Computed values

[r2SCAN+U] RaGd2CoO5 in Immm: Gd-site μ_spin magnitude (incl. SOC) = 6.83 μ_B, Co-site μ_spin magnitude (incl. SOC) = 2.46 μ_B
[MS2] 2H-molybdenum(IV) selenide: cell parameter a = 3.285 Å, c = 13.903 Å [experiment: a = 3.287, c = 12.929 Å (drysdallite)]
[HSE06+SOC] Hf2ZrNiPd3As4 in Pm, holes: Seebeck coefficient at 900 K and a carrier concentration of 1e+18 cm⁻³ = -4 μV/K, Seebeck coefficient at 900 K and a carrier concentration of 1e+19 cm⁻³ = -4 μV/K, Seebeck coefficient at 900 K and a carrier concentration of 1e+20 cm⁻³ = 2 μV/K, Seebeck coefficient at 900 K and a carrier concentration of 1e+21 cm⁻³ = 32 μV/K
[r2SCAN] L12 Pt3Sn in Pm-3m: volume per atom = 16.3 Å³ per atom [experiment: volume = 16.00 Å³/atom (diffraction)]
[r2SCAN with HSE06 band edges] NiSi on top of SiGe (001): φBn = 0.70 eV, φBp = 0.33 eV
[r2SCAN] W2Co21B6 in Fm-3m: occupation n_5d per W atom = 5.0, centroid of the occupied W 5d PDOS (EF = 0) = -3.54 eV, occupation n_3d per Co atom = 7.8, centroid of the occupied Co 3d PDOS (EF = 0) = -2.65 eV, occupation n_2p per B atom = 2.9, centroid of the occupied B 2p PDOS (EF = 0) = -4.76 eV
[r2SCAN] EuBi2O4Br in P4/mmm: shear modulus of elasticity = 39.0 GPa, elastic modulus = 98.9 GPa, Poisson's ratio (μ) = 0.27, mass density = 8.33 g/cm^3, bulk modulus −V(∂P/∂V) = 64.0 GPa, A^U = 1.5
[r2SCAN] K2EuIO6 in Fm-3m: energy above the hull (EAH) = 0.0 meV atom⁻¹, cohesion energy = 3.91 eV per atom, mass density = 5.21 g/cm^3, spin-orbit-corrected formation energy per atom = -1.695 eV per atom
[PBEsol] Sr2CdPSb in Cmc21, on the lattice of Sr2CdAsSb: theoretical Eg = 0.37 eV
[r2SCAN] B2 MnNi in Pm-3m, neutral vacant nickel site, nickel-rich environment: formation energy without structural relaxation = 1.44 eV, ΔM_tot = -1.4 μ_B
[r2SCAN] magnesium pyrovanadate in C2/c: specific heat capacity at constant volume cV (T = 298 K) = 0.744 kJ/(kg K)
[PBEsol] YSc2InN4 in Cm: lowest q = 0 optical phonon frequency ν_opt (minus sign if imaginary) = 122.2 cm-1, orientationally averaged electronic relative permittivity εr,∞ = 9.652, long-wavelength index of refraction (isotropic average) = 3.107